DFT results

MoN [No. 194], +1% strain applied along the [0001] axis | rev-vdW-DF2 | volume 10 Å³ per atom [measured: unstrained MoN (P63mc): volume 10.01 Å³/atom (diffraction)]
Ga₆Se₇ [No. 156] | r2SCAN+rVV10 | volume 24 Å³ per atom